DFT results

Formula	Symmetry	System	Method	Remark	Result	measured
lithium–oxygen pair in a film of Ga₁₈In₁₈N₃₆ that is 4 nm thick	-	-	HSE06 with charge correction, with the valence edge from PBE+U shifted to HSE06	-	defect level above the VBM 0.7149 eV	-
Ag₂HgSnSe₄	I4̄, no. 82	-	r2SCAN+rVV10	-	density 6.37 g/cm³; cohesive energy Ec 2.94 eV/atom; D(EF) 0.002 per eV per atom	Ag2HgSnSe4 (orthorhombic, Pmn21): density = 6.523 g/cm³ (calculated from X-ray cell)
LiSnTeI	P3m1, no. 156	-	r2SCAN+rVV10	-	calculated energy band gap 0.64 eV	-
LiNi₂FeO₄	I4/mmm, no. 139	-	r²SCAN	-	atomic volume 8.8 Å3/atom	-
NiB (nickel monoboride)	I4/mmm, no. 139	-	r²SCAN	-	density 5.34 g/cm³; energy above the convex hull of competing phases 362 meV per atom; cohesive energy Ec 5.31 eV/atom; D(EF) 0.18 per eV per atom	NiB (CrB type, Cmcm): density = 7.13 g/cm³
CsFeO2	Fd-3m	-	r2SCAN+U	-	E_AFM − EFM at the same geometry -415.1 meV per magnetic atom; shift in FM stabilisation energy relative to antiparallel order for each 1% of volume expansion 11.93 meV per magnetic atom; volume expansion with ferromagnetically aligned spins relative to antiferromagnetically aligned spins 2.72 %; moment magnitude with parallel spin alignment relative to that with antiparallel alignment 1.04	-
alpha-calcium	-	-	GGA-PBE	-	D(E) averaged from about 0.2 eV below to about 0.2 eV above EF 1.306 states/eV per atom; average band velocity magnitude at EF 3.874 10⁵ m/s; shear modulus (VRH average) 8.16 GPa; Young's modulus (Voigt–Reuss–Hill average) 21.18 GPa; elastic constant C11 22.20 GPa; elastic constant C12 15.16 GPa	shear modulus = 7.4 GPa (fcc), Young's modulus = 21 GPa (fcc), C11 = 27.8 GPa (inelastic neutron scattering), C12 = 16 GPa (single crystal)
Co₂CrBr₆	Pnn2, no. 34	-	r2SCAN+U+rVV10	-	net spin moment 0.00 μ_B/atom	-
CuTiF₆ (copper(II) hexafluorotitanate)	P4/mmm, no. 123	-	r2SCAN+U	-	density 3.06 g/cm³; D(EF) 0.271 per eV per atom	-
cubic perovskite lithium barium fluoride	-	-	r2SCAN+rVV10	-	EST (hole) 1.43 eV; hole polaron level depth (ε_pol − E_VBM) 4.05 eV; hole polaron migration barrier 0.21 eV	-
RaHBr	P6̄m2, no. 187	-	r²SCAN	-	frequency of the highest optical mode at q = 0 neglecting LO–TO splitting 881 cm^-1; frequency of the most intense IR-active mode 881 cm^-1; strongest IR peak intensity normalized to the sum of all IR intensities 83 %; integrated intensity of the strongest infrared band 3079 km/mol per formula unit; volume-normalized sum of all IR mode intensities 42.64 km/mol per Å³	-
fluorite-type lead fluoride	-	-	GW (G0W0@PBEsol)	-	calculated energy band gap 6.28 eV	band gap = 5.84 eV (298 K, reflectance)
3C-aluminum nitride	-	-	GW (G0W0@PBE)	-	calculated minimum direct band gap 5.762 eV	AlN (F-43m): smallest direct gap = 5.93 eV (film, spectroscopic ellipsometry)
KI₃Br₃	P1, no. 1	-	at 0 K, r2SCAN+rVV10	-	largest linear electro-optic coefficient at constant strain 8.62 pm/V; constant-strain EO figure of merit n³r in the most favorable direction 67.7 pm/V; maximum clamped EO figure of merit n³r/εr (εr in the field direction) 13.68 pm/V	-
RuMo2Se4	P-1	-	r2SCAN, averaged at 300 K	-	avg. mh* 1.01 m_0	-
Ba₂H₃PO₄(HPO₃)₂	P1, no. 1	-	r²SCAN	-	density 3.31 g/cm³; energy above the convex hull of competing phases 27 meV per atom; cohesive energy Ec 4.84 eV/atom	-
AlB2-type TiB2	P6/mmm	-3% biaxial strain in the (0001) plane	GGA-PBE	-	calculated energy band gap 0.00 eV	unstrained TiB2 (P6/mmm): band gap = 0 eV (a metal, no gap)
Ti2CoAl3	Pmm2	-	AM05	-	D(E) averaged from about 0.4 eV below to about 0.4 eV above EF 0.813 states/eV per atom; highest spin moment of any atom 0.015 μ_B	-
Ba2PdUO6	C2/m	-	r2SCAN+rVV10	-	E_form -2.82 eV/atom	-
PbBiS₂F	P4/nmm, no. 129	-	vdW-DF3-opt2	-	net spin moment 0.00 μ_B/atom	-
BaNi₂Si₂	Cmcm, no. 63	-	r²SCAN	-	atomic volume 19.7 Å3/atom	volume = 19.70 Å³/atom (diffraction)
B2 CoAl	Pm-3m	+1.5% uniaxial strain along [110]	GGA-PBEsol	-	atomic volume 11.3 Å3/atom	-
HfTaNbC₃	P3m1, no. 156	point defect Lu(Hf), 1 in 4	PW91	doubtful: it includes the strain energy of another functional's geometry	substitutional energy 0.55 eV	-
ScZr	P-6m2	-	r²SCAN	-	density 4.72 g/cm³; energy above the convex hull of competing phases 33 meV per atom; cohesive energy Ec 4.83 eV/atom; D(EF) 1.26 per eV per atom	-